Calculated properties

According to r²SCAN0, Ga$_{2}$Sc$_{3}$N$_{5}$ (#12) has a theoretical minimum direct energy gap of 3.778 eV. At the HSE06 level, AlIn$_{2}$GaO$_{6}$ (#187) shows a theoretical minimum direct energy gap of 3.894 eV. According to vdW-DF3-opt1, GaSCl (#160) (constrained to the AlSCl lattice) has a theoretical minimum direct energy gap of 2.438 eV. According to M05-2X, C10H6S2 (P-1) has a theoretical minimum direct energy gap of 5.783 eV. At the LDA level, the AlN (110) surface (#136) (d$_{slab}$ = 16.8 Å) shows a theoretical minimum direct energy gap of 2.594 eV. Measurements on AlN (F-43m) find a smallest direct gap of 5.93 eV (film, spectroscopic ellipsometry). According to LAK, BaK$_{2}$GeSSe$_{3}$ (#1) (constrained to the BaAg$_{2}$GeSSe$_{3}$ lattice) has a theoretical minimum direct energy gap of 2.155 eV. According to HSE12, YVO$_{4}$ (#141) has a theoretical minimum direct energy gap of 4.989 eV. Experiment gives it a band gap of 3.8 eV. According to PBE0, CdZn$_{6}$S$_{7}$ (#160) ([11$\bar{2}$0]–[0001] shear strain: +3.6%) has a theoretical minimum direct energy gap of 3.406 eV, a strain-induced change in total energy of 2.237 meV/atom and a τ$_{shear}$ of 0.965 GPa.